Computed values

Formula  Space group  System  Theory  Calculated VBM–CBM gap [eV]  measured
monoclinic AsCa₂LiNaP  Pm  2:2 superlattice  LDA (VWN)  1.68  -
Ag2Ga2SeSTe2  C2  -  HSE06  1.44  -
defect chalcopyrite HgIn₂Te₄  -  structure relaxed with r2SCAN+rVV10  QSGW  1.64  band gap = 0.86 eV (defect chalcopyrite, 298 K, structure assignment uncertain)
Ag2MgGeTe4  I-4  -  HSE06  1.12  -
rhombohedral HfNa₃S₈Y₃  R3̄m  -  HSE06  2.91  -
tetragonal nickel(II) metavanadate  P4₂/mnm  -  r2SCAN+U  0.83  -
monoclinic GeSc₃Se₂  C2/m  -  r2SCAN  0.00  -
monoclinic americium disulfide  P2₁/c  -  r2SCAN  0.00  -
tetragonal mercury(I) bromide  I4/mmm  -  HSE06+D3  3.11  -
monoclinic CdO₃Zn₂  Cc  -  HSE06  1.72  -
AgI  Fm-3m  -  HSE06  1.87  AgI (wurtzite, P63mc): band gap = 2.8 eV (300 K)
trigonal MoNb₅  P3̄m1  -  PBEsol  0.00  -
monoclinic C₄H₁₀F₄GeS₂  P2₁/c  -  r2SCAN+rVV10+SOC  4.98  -
SiSbTe3  Cm  -  r2SCAN+rVV10  0.00  SiSbTe3 (R-3): band gap = 0.6 eV (powder, optical absorption edge)
monoclinic Br₂Hg₃Se₂  C2/m  -  vdW-DF3-opt2  1.12  band gap = 2.22 eV (direct)
K2MgP2S6  P21/c  -  HSE06  4.17  -